DFT results

AgIrF8 (space group P4/nmm) / GGA-PBE / density 3.22 g/cm³ / energy above competing phases 15 meV/atom / cohesive energy 3.29 eV/atom / states at Fermi level 0.52 per eV per atom
NiLuSi (space group Pnma, no. 62) / r²SCAN / energy of formation -0.9 eV per atom
AlTi (space group P-3m1, no. 164) / LDA / volume 16 Å³ per atom
Hf3SbTe3 (space group P63/m, no. 176) / GGA-PBEsol / lowest plasma frequency of any direction 1.53 eV / highest plasma frequency of any direction 2.34 eV / root-mean-square Fermi velocity 2.71 10⁵ m/s / resistivity times mean free path 42.0 10⁻¹⁶ Ω m² / resistivity times mean free path, along the best axis 24.9 10⁻¹⁶ Ω m² / resistivity times mean free path, along the worst axis 64.2 10⁻¹⁶ Ω m²
niccolite (NiAs) / GGA-PBEsol / resistivity times mean free path, ρλ (in the basal plane) 8.168 10⁻¹⁶ Ω m² / resistivity times mean free path, ρλ (along c) 7.546 10⁻¹⁶ Ω m²
MoWO6 (space group Pm, no. 6), 2D form, number of layers: 2 / GGA-PBE (remark: doubtful) / surface electron affinity 7.1 eV
AgTi3N (space group Cmcm, no. 63) / r²SCAN / volume 14 Å³ per atom
β-Sn (space group I41/amd, no. 141), (001)-plane biaxial strain: +1.5% / r²SCAN / resistivity times mean free path, ρλ (in the basal plane) 8.286 10⁻¹⁶ Ω m² / resistivity times mean free path, ρλ (along c) 9.872 10⁻¹⁶ Ω m² / energy relative to the unstrained cell 3.414 meV/atom / mean in-plane stress, positive in tension 1.360 GPa
MoTaN (space group P4/nmm, no. 129) / optB86b-vdW / volume 12 Å³ per atom [observed: volume = 12.34 Å³/atom (diffraction)]
MoZnN2 (space group P63mc, no. 186) / HSE / calculated band gap 0.8 eV
K2MnSiSe4 (space group I-42m) / r²SCAN / density 3.73 g/cm³ / cohesive energy 3.55 eV/atom
6H-SiC (space group P63mc, no. 186), (11-20)-plane biaxial strain: +1.6% / GGA-PBEsol (remark: without LO-TO splitting) / top optical phonon 897 cm⁻¹ [observed: unstrained SiC (3-layer polytype, F-43m): highest zone-centre phonon = 795 cm⁻¹ (Raman)]
diamond-cubic Ge, (001)-plane biaxial strain: +1.5% / PW91 (remark: doubtful) / density of states within about 0.2 eV of the Fermi level 0.036 states/eV per atom
TaSmO4 (space group P21/c, no. 14) / GGA-PBEsol / PBEsol gap of the bands other than f, at the valence in the Hubbard-I limit 3.7 eV
MgKBr3 (space group P63/m, no. 176), temperature: 300 / PET-OMAD, anharmonic (SCPH), at 300 K (on a structure that the potential relaxed and DFT didn't) / volume at 300 K by SCPH in a learned potential 31.40 Å³ per atom
ZrLi2N2 (space group P-3m1, no. 164), (0001)-plane biaxial strain: -0.8% / GGA-PBEsol / elastic constant C13 60.65 GPa / elastic constant C33 204.4 GPa / elastic constant C44 109.8 GPa / energy relative to the unstrained cell 1.664 meV/atom / mean in-plane stress, positive in tension -3.311 GPa / Poisson's ratio (Hill average) 0.171
NaCl-type LuN / r²SCAN / calculated band gap 0.2 eV [observed: band gap = 1.55 eV (rock-salt)]
CuKSiAs2 (space group I-4m2, no. 119) / r2SCAN+rVV10 / density 4.40 g/cm³ / energy above competing phases 86 meV/atom / cohesive energy 3.45 eV/atom / states at Fermi level 0.20 per eV per atom
VMnBiO5 (space group P-1, no. 2) / GGA-PBEsol / largest atomic moment 3.79 μB / magnetisation 0.00 T / lead of parallel spins over the best other order -16 meV per magnetic atom
CuIr3Re2 (space group Amm2, no. 38) / r²SCAN / shear modulus 148 GPa / Young's modulus 389 GPa
N2S6O4 (space group P1, no. 1) / r2SCAN+D4 / lattice energy 164.8 kJ/mol
Ti2SeS (space group Imm2), neutral S vacancy, 32-atom cell, from the pure elements / GGA-PBE / defect formation energy 4.4 eV
microcline AlKSi3O8 / r2SCAN0 / calculated least direct gap 8.07 eV / density 2.58 g/cm³ / energy above competing phases -18 meV/atom [observed: density = 2.58 g/cm³ (microcline)]
TaLuLa2O7 (space group Cmmm, no. 65) / SevenNet-0+D3(BJ) (machine-learned potential) / volume 14 Å³ per atom